Computed values

tetragonal HfTiMn₂Ir₂Al₂ (space group No. 115); DFT (r2SCAN); net magnetization: 0.00 Bohr magnetons per atom
cubic nickel oxide (space group No. 225); BEEF-vdW; incompressibility: 180 GPa [experiment: bulk modulus 192 GPa (low-pressure distorted rock salt, powder, 295 K, synchrotron XRD in diamond anvil cell)]